First-principles data

DFT-HSE06 run on orthorhombic Pb₃CdSeTe₃ [Amm2] (remark: without LO-TO splitting) finished: maximum zone-center phonon frequency (no LO-TO splitting) = 139 cm⁻¹
DFT-r2SCAN run on monoclinic tellurium trioxide (TeO₃) [C2] finished: cell volume per atom = 12.9 Å³/atom; vs observed: TeO3 (R-3c): volume 11.35 Å³/atom (diffraction)